DFT results

Compound, Space group, Case, Theory, Remark, Result, lab value
tetragonal BaO2, I4/mmm, "+2.4% biaxial strain in the (001) plane, other dimensions held", r²SCAN, -, lowest optical phonon at the zone centre (negative if imaginary) 129.9 cm⁻¹, -
PrRu2B2, Fddd, -, r²SCAN, -, volume 14.9 Å³/atom, -
BaGa2SnS6, P1, -, HSEsol, -, calculated least direct gap 3.36 eV; calculated band gap with spin-orbit coupling 3.30 eV; density 4.09 g/cm³; energy above competing phases 33 meV/atom, -
CsBa2GeS4Cl, P2_1/c, -, r2SCAN+rVV10, -, density 4.10 g/cm³; energy above competing phases -14 meV/atom; cohesive energy 4.43 eV/atom, CsBa2GeS4Cl (monoclinic): density 4.077 g/cm³ (calculated from X-ray cell)
Ca4Sb2O, P2_1/m, -, r2SCAN+rVV10, -, volume 27.9 Å³/atom, Ca4Sb2O (I4/mmm): volume 25.53 Å³/atom (diffraction)
ordered Ge0.5SiSn0.5C, I-4m2, "neutral vacancy on the tin sublattice, 30 atoms per supercell", r²SCAN, -, mean outward shift of the defect site's first shell of neighbours 0.161 Å; largest shift of a host atom 0.165 Å, -
CrB-type CaSi, -, -, PBEsol, -, density 2.459 g/cm³; mean distance to the nearest neighbour 2.739 Å; lattice constant a 4.471 Å; lattice constant b 10.65 Å; lattice constant c 3.864 Å; mean distance from the Ca site to its 15 nearest neighbours 3.436 Å, "density 2.32 g/cm³ (orthorhombic), a = 4.59, b = 10.795, c = 3.91 Å (diffraction, on the paper's own axes)"
Mn2Ga2S5, P-3m1, -, r2SCAN+rVV10, -, "holes' distance to the next band at their edge 0.47 eV; electrons' least distance to the next band, among the states near their edge 0.24 eV; holes' least distance to the next band, among the states near their edge 0.31 eV", -
Ga4NAs3, P-43m, -, vdW-DF2, -, volume 22.6 Å³/atom, -
MnPtBe, P6_3/mmc, -, r²SCAN, -, volume 12.7 Å³/atom, -
rutile PtO2, -, -, rev-vdW-DF2, -, formation energy -0.57 eV/atom, "PtO2 (phase not stated): formation enthalpy -134 kJ/mol, or -0.464 eV/atom (298 K)"
CaHfS3, Cmcm, -, rev-vdW-DF2, -, net magnetic moment 0.00 μB/atom, -
RbBrCl2, Pa-3, -, r²SCAN, -, density 2.89 g/cm³; energy above competing phases -64 meV/atom; cohesive energy 2.40 eV/atom, -
ordered Mg0.5Cd0.5Se, P3m1, -, PBEsol, -, volume 27.2 Å³/atom, -
CsClF4, C2/m, -, HSE06, -, "electronic permittivity 2.22; lowest optical vibration at Γ 48 cm⁻¹; highest vibration at Γ, with the longitudinal shift 682 cm⁻¹", -
CaMg2MnH8, P-3m1, -, r²SCAN, -, formation energy -0.33 eV/atom, -
Na3Y3I4Br8, P2/m, -, PBE, -, net magnetic moment 0.00 μB/atom, -
Li9Hg, P4/mmm, -, r²SCAN, -, net magnetic moment 0.00 μB/atom, -
Hf3Ni3Sb4, I-43d, -, HSE06, -, calculated least direct gap 0.99 eV, -
CaFe2Si2, I4/mmm, -, PBEsol, -, formation energy -0.50 eV/atom, -
Heusler YPd2Pb, Fm-3m, -, r²SCAN, -, density 10.55 g/cm³; cohesive energy 4.53 eV/atom; states at Fermi level 0.46 per eV per atom, -
Be(OH)F, Pmn2_1, gap: G0W0, "the Bethe-Salpeter equation (on r2SCAN's bands, from G0W0's gap)", -, calculated photon energy of the first bright exciton (counted from G0W0's gap) 9.16 eV, -
La2SnTe3, P2_1/m, -, r2SCAN+rVV10, -, density 6.81 g/cm³; energy above competing phases 53 meV/atom; cohesive energy 4.76 eV/atom, -
SrFe2S3, Pm, -, r²SCAN, -, density 3.75 g/cm³; energy above competing phases 41 meV/atom; cohesive energy 4.48 eV/atom, -
PdSe, P6_3/mmc, -, PBE, without LO-TO splitting, highest zone-center phonon frequency 176 cm-1, -
AgGaGeSe4, I-4, -, r2SCAN+rVV10, -, calculated band gap 1.65 eV, AgGaGeSe4 (tetragonal): band gap 2.27 eV
KPtSbO4, Pnma, temperature: 300, r²SCAN, -, lattice thermal conductivity in its best direction at 300 K by the Boltzmann equation in r2SCAN 14.74 W/(m K); mean lattice thermal conductivity with one isotope of each element at 300 K by the Boltzmann equation in r2SCAN 7.19 W/(m K); share of the heat-carrying phonons' scattering that is by four-phonon collisions at 300 K by the Boltzmann equation in r2SCAN 9 %; free path beyond which half of the heat is carried at 300 K by the Boltzmann equation in r2SCAN 18.2 nm; lattice thermal conductivity along a at 300 K by the Boltzmann equation in r2SCAN 0.85 W/(m K); lattice thermal conductivity along b at 300 K by the Boltzmann equation in r2SCAN 14.74 W/(m K), -
hexagonal Pd2Si, -, -, r²SCAN, -, volume 14.1 Å³/atom, volume 13.94 Å³/atom (diffraction)
cubic CoSe2, Pa-3, -, PBE, -, net magnetic moment 0.29 μB/atom, -
NiBi2, Fm-3m, -, r2SCAN+rVV10, -, density 11.10 g/cm³; energy above competing phases 89 meV/atom; cohesive energy 3.25 eV/atom; states at Fermi level 0.38 per eV per atom, -
RbYS2, R-3m, "neutral vacancy on the sulfur sublattice, 28 atoms per supercell", PBE, doubtful, net spin moment of the cell 0.182 μB; largest spin moment on one atom 0.011 μB, -
Sr2Re3O12Cl, P-1, -, r²SCAN, -, static dielectric constant 5.4, -